Calculated properties

formula	symmetry	case	lab value	method	remark	result
GaIn2BNP3	P1	+1% biaxial strain parallel to (010)	-	SevenNet-0+D3(BJ) (machine-learned potential)	-	E_strain 1.216 meV per atom; mean in-plane normal stress in the tension-positive convention 1.127 GPa
TcSn30KSe32	P1	-	-	r2SCAN+rVV10	-	crystal density 5.97 g cm⁻³; formation energy with respect to competing phases 38 meV per atom; cohesive energy of the solid 3.56 eV per atom; density of states at the Fermi level 0.00 per eV per atom
Sr3Ga2O6	I4/mmm	-	-	hybrid DFT (HSE06)	-	calculated direct band gap 3.57 eV; calculated band gap including spin-orbit coupling 2.85 eV
brannerite-type zinc metavanadate	C2/m	-	-	r2SCANh	-	magnetic moment per atom 0.00 μB/atom
GeAs4Se8	F-43m	-	-	r2SCAN+rVV10	-	compression modulus 40 GPa
SnZn2Se4	I-4	substitutional Al impurity at the Sn site, in the growth limit that most favours this defect	-	r2SCAN+rVV10 with HSE06 band edges	further charges may be stable	formation energy (charge 0, Fermi level at VBM) 0.80 eV; formation energy (charge -1, Fermi level at VBM) 1.12 eV
Fe2VO4	C2/m	-	-	r2SCAN+U	-	mean Bader charge on iron atoms 1.63 e; mean Bader charge on vanadium atoms 1.97 e; mean Bader charge on oxygen atoms -1.31 e
InPt2Mg4Ge	P-6m2	-	-	DFT (r2SCAN)	-	absorption cross section per particle volume (C_abs/V) for a small sphere immersed in water, 400 to 700 nm 17 μm²/μm³; absorption cross section per particle volume (C_abs/V) for a small sphere immersed in water, 700 to 1350 nm 4.1 μm²/μm³
MoP	Cmcm	on the lattice of CrP	unstrained MoP (P-6m2): highest zone-centre phonon 409 cm⁻¹ (single crystal, Raman at room temperature)	SevenNet-l3i5 (machine-learned potential)	without LO-TO splitting	highest phonon wavenumber at q = 0 (without LO–TO splitting) 528 cm-1
TcTl2Cl6	P-3m1	-	-	r2SCAN+rVV10	-	mh* (ab plane) 2.1 m₀; c-axis hole effective mass 15 m₀
a-Si–Te–Se (36 at.% Si, 9 at.% Te and 55 at.% Se)	-	-	-	r2SCAN+rVV10	a learned potential made the glass	mass per unit volume 3.396 g cm⁻³; E-modulus 15.213 GPa; average coordination number 2.723; average bond distance 2.328 Å; ΔEf -0.319 eV per atom
CoRbSbF6	P3	-	-	r2SCAN+U	-	mean Bader charge on rubidium atoms 0.93 e; mean Bader charge on cobalt atoms 1.53 e; mean Bader charge on antimony atoms 2.24 e; mean Bader charge on fluorine atoms -0.78 e